Computed values

When unstrained K1 O1 Tl1 (C2/m) is measured, the volume is 23.41 Å³/atom (diffraction). We ran N12 on K1 O1 Tl1 (C2/m) (-0.8% uniaxial strain along [100]) and found that its cell volume per atom is 23.7 Å³/atom.

When a zinc interstitial defect (Zn_i) in tungstia (WO3) (P21/c) is calculated with r²SCAN with HSE06 band edges (remark: further charges may be stable), the (+2/+1) charge transition level above the VBM is 3.02 eV, the (+2/+1) charge transition level below the CBM is 0.07 eV and the (+1/0) charge transition level below the CBM is 0.02 eV.